Task: estimate the r2SCAN result for PtAuGa2 [C2/m].
Answer: shear modulus 23.2 GPa, Young's modulus 65.6 GPa, Poisson ratio 0.41, density 12.3 g/cm³, hydrostatic bulk modulus 117 GPa and universal anisotropy index 16

Q: What does r2SCAN+rVV10 give for YPt2In [Fm-3m]?
A: The shear modulus is 24.8 GPa and the Young's modulus is 70.3 GPa.

Q: What does r2SCAN give for MgNi3B [Pm-3m]?
A: The shear modulus is 58 GPa.

Q: What does r2SCAN give for MnGaAl2 [I4/mmm]?
A: The shear modulus is 54 GPa and the Young's modulus is 135 GPa.

Q: What does r2SCAN give for FePd6Au [Fm-3m]?
A: The shear modulus is 56 GPa and the Young's modulus is 153 GPa.

Q: What does r2SCAN give for H-phase Ti2AlC?
A: The shear modulus is 123 GPa and the Young's modulus is 289 GPa.
As measured, it has a shear modulus of 118 GPa (polycrystal, ultrasonic speeds of sound) and a Young's modulus of 277 GPa (MAX phase).

Task: estimate the r2SCAN result for Nb3Pd2Cu [P4/mmm].
Answer: shear modulus 69.7 GPa, Young's modulus 187 GPa, Poisson ratio 0.34, density 9.82 g/cm³, hydrostatic bulk modulus 195 GPa and universal anisotropy index 3.5

Q: What does r2SCAN+rVV10 give for FrICl6 [R-3m]?
A: The shear modulus is 5.7 GPa, the Young's modulus is 15.1 GPa, the Poisson ratio is 0.32, the density is 3.67 g/cm³, the hydrostatic bulk modulus is 13.7 GPa and the universal anisotropy index is 2.3.

Task: estimate the r2SCAN+U result for Na2FeAlO4 [Pc].
Answer: shear modulus 35 GPa and Young's modulus 93 GPa

Q: What does r2SCAN+rVV10 give for C6H4B2O4 [Pbca]?
A: The shear modulus is 6 GPa and the Young's modulus is 16 GPa.

Task: estimate the r2SCAN result for La3Zn2Ge4 [C2/m].
Answer: shear modulus 43.5 GPa, Young's modulus 109 GPa, Poisson ratio 0.25, density 6.76 g/cm³, hydrostatic bulk modulus 72.0 GPa and universal anisotropy index 0.30

Task: estimate the r2SCAN+U result for SrMn6O11 [Cmc2_1].
Answer: shear modulus 69.3 GPa, Young's modulus 183 GPa, Poisson ratio 0.32, density 5.16 g/cm³, hydrostatic bulk modulus 169 GPa and universal anisotropy index 0.28

Q: What does r2SCAN give for Co3Ru [I4/mmm]?
A: The shear modulus is 82.1 GPa, the Young's modulus is 218 GPa, the Poisson ratio is 0.33, the density is 9.71 g/cm³, the hydrostatic bulk modulus is 210 GPa and the universal anisotropy index is 2.7.

Q: What does r2SCAN give for MgNi7P2 [I4/mmm]?
A: The shear modulus is 79.7 GPa, the Young's modulus is 208 GPa, the Poisson ratio is 0.31, the density is 7.07 g/cm³, the hydrostatic bulk modulus is 178 GPa and the universal anisotropy index is 0.07.

Q: What does r2SCAN+rVV10 give for C14H10CuN6O4 [Cc]?
A: The shear modulus is 5.8 GPa, the Young's modulus is 15.8 GPa, the Poisson ratio is 0.37, the density is 1.73 g/cm³, the hydrostatic bulk modulus is 20.3 GPa and the universal anisotropy index is 1.6.

Q: What does r2SCAN give for Pt4Cu3Al [I4/mmm]?
A: The shear modulus is 68.5 GPa, the Young's modulus is 186 GPa, the Poisson ratio is 0.36, the density is 15.2 g/cm³, the hydrostatic bulk modulus is 212 GPa and the universal anisotropy index is 1.9.

Task: estimate the r2SCAN result for LiCu2GaS4 [I-4].
Answer: shear modulus 12 GPa and Young's modulus 34 GPa

Task: estimate the r2SCAN result for LiLaZn12 [Fm-3c].
Answer: shear modulus 60 GPa and Young's modulus 148 GPa

Q: What does r2SCAN give for Ca2IrAuN [P4/mmm]?
A: The shear modulus is 48.2 GPa, the Young's modulus is 123 GPa, the Poisson ratio is 0.28, the density is 8.42 g/cm³, the hydrostatic bulk modulus is 79.6 GPa and the universal anisotropy index is 2.4.

Task: estimate the r2SCAN+rVV10 result for Ag2OF3 [P-1].
Answer: shear modulus 17.2 GPa, Young's modulus 46.6 GPa, Poisson ratio 0.35, density 5.82 g/cm³, hydrostatic bulk modulus 43.1 GPa and universal anisotropy index 3.2

Task: estimate the r2SCAN+rVV10 result for GeAs4Te7 [P-3m1].
Answer: shear modulus 25.9 GPa, Young's modulus 63.1 GPa, Poisson ratio 0.22, density 6.30 g/cm³, hydrostatic bulk modulus 33.4 GPa and universal anisotropy index 1.9

Q: What does r2SCAN give for YMg2Ni9 [R-3m]?
A: The shear modulus is 72.0 GPa, the Young's modulus is 186 GPa, the Poisson ratio is 0.29, the density is 7.08 g/cm³, the hydrostatic bulk modulus is 148 GPa and the universal anisotropy index is 0.20.

Q: What does r2SCAN+U give for VW3(PO4)6 [P1]?
A: The shear modulus is 39.8 GPa, the Young's modulus is 97.8 GPa, the Poisson ratio is 0.23, the density is 4.17 g/cm³, the hydrostatic bulk modulus is 59.7 GPa and the universal anisotropy index is 1.5.

Task: estimate the r2SCAN result for La21Mn8Si7C12 [Fm-3m].
Answer: shear modulus 40.8 GPa, Young's modulus 102 GPa, Poisson ratio 0.25, density 5.79 g/cm³, hydrostatic bulk modulus 66.6 GPa and universal anisotropy index 0.04